Calculated properties

We ran r2SCAN on Al10Ir2Ca (Cmcm) and found that its distance to the convex hull is 0.0 meV atom⁻¹, its cohesive energy (E_coh) is 4.60 eV/atom, its total density of states (TDOS) at E_F is 0.15 per eV per atom, its γ_band is 4.7 mJ/(mol K²), its ρ_calc is 5.47 g cm⁻³ and its formation enthalpy with spin-orbit coupling is -0.573 eV/atom.

When Ir2RhMn (I-4m2) is calculated with r2SCAN, the distance to the convex hull is 6 meV atom⁻¹, the cohesive energy (E_coh) is 5.97 eV/atom, the total density of states (TDOS) at E_F is 0.90 per eV per atom, the γ_band is 8.52 mJ/(mol K²), the ρ_calc is 16.23 g cm⁻³ and the formation enthalpy with spin-orbit coupling is -0.252 eV/atom.

When CuRu6P4 (P-6m2) is calculated with r2SCAN, the distance to the convex hull is 80 meV atom⁻¹, the cohesive energy (E_coh) is 5.45 eV/atom, the total density of states (TDOS) at E_F is 0.37 per eV per atom, the γ_band is 9.7 mJ/(mol K²) and the ρ_calc is 9.00 g cm⁻³.

When Sc3BBi (Pm-3m) is calculated with r2SCAN, the distance to the convex hull is 15 meV atom⁻¹, the cohesive energy (E_coh) is 4.76 eV/atom, the total density of states (TDOS) at E_F is 0.56 per eV per atom, the γ_band is 6.55 mJ/(mol K²), the ρ_calc is 5.77 g cm⁻³ and the formation enthalpy with spin-orbit coupling is -0.627 eV/atom.

We ran r2SCAN on Co2EuSi2 (I4/mmm) and found that its distance to the convex hull is 0.0 meV atom⁻¹, its cohesive energy (E_coh) is 4.77 eV/atom, its total density of states (TDOS) at E_F is 0.68 per eV per atom, its γ_band is 8.00 mJ/(mol K²) and its ρ_calc is 7.09 g cm⁻³. Measurements on Co2EuSi2 (I4/mmm) find a Sommerfeld coefficient of 9.6 mJ/(mol K²) (on a single crystal).

When GaZn3Sr2 (Fmmm) is calculated with r2SCAN, the distance to the convex hull is 5 meV atom⁻¹, the cohesive energy (E_coh) is 2.14 eV/atom, the total density of states (TDOS) at E_F is 0.64 per eV per atom, the γ_band is 9.12 mJ/(mol K²) and the ρ_calc is 4.87 g cm⁻³.

We ran r2SCAN+rVV10 on MnRb4S4 (P42/nmc) and found that its distance to the convex hull is 54 meV atom⁻¹, its cohesive energy (E_coh) is 3.30 eV/atom, its total density of states (TDOS) at E_F is 0.13 per eV per atom, its γ_band is 2.70 mJ/(mol K²) and its ρ_calc is 3.08 g cm⁻³.

When Sc3Zr2Sb3 (P63/mcm) is calculated with r2SCAN, the distance to the convex hull is 0.0 meV atom⁻¹, the cohesive energy (E_coh) is 4.81 eV/atom, the total density of states (TDOS) at E_F is 0.52 per eV per atom, the γ_band is 9.76 mJ/(mol K²), the ρ_calc is 6.20 g cm⁻³ and the formation enthalpy with spin-orbit coupling is -0.922 eV/atom.

When La3Ru2Ga4 (C2/m) is calculated with r2SCAN, the distance to the convex hull is 71 meV atom⁻¹, the cohesive energy (E_coh) is 4.57 eV/atom, the total density of states (TDOS) at E_F is 0.44 per eV per atom, the γ_band is 9.45 mJ/(mol K²) and the ρ_calc is 7.44 g cm⁻³.

We ran r2SCAN on In2Ni9Pr (P4/mbm) and found that its distance to the convex hull is 0.0 meV atom⁻¹, its total density of states (TDOS) at E_F is 0.77 per eV per atom, its γ_band is 21.7 mJ/(mol K²), its ρ_calc is 9.07 g cm⁻³ and its net magnetic moment excluding 4f moments is 0.00 μB per formula unit.

When YHfTiIr2 (I-4m2) is calculated with r2SCAN, the distance to the convex hull is 45 meV atom⁻¹, the cohesive energy (E_coh) is 6.76 eV/atom, the total density of states (TDOS) at E_F is 0.87 per eV per atom, the γ_band is 10.20 mJ/(mol K²), the ρ_calc is 11.36 g cm⁻³ and the formation enthalpy with spin-orbit coupling is -0.884 eV/atom.

We ran r2SCAN on GaIn2Ag8 (C2/m) and found that its distance to the convex hull is 29 meV atom⁻¹, its cohesive energy (E_coh) is 2.80 eV/atom, its total density of states (TDOS) at E_F is 0.28 per eV per atom, its γ_band is 7.4 mJ/(mol K²) and its ρ_calc is 9.73 g cm⁻³.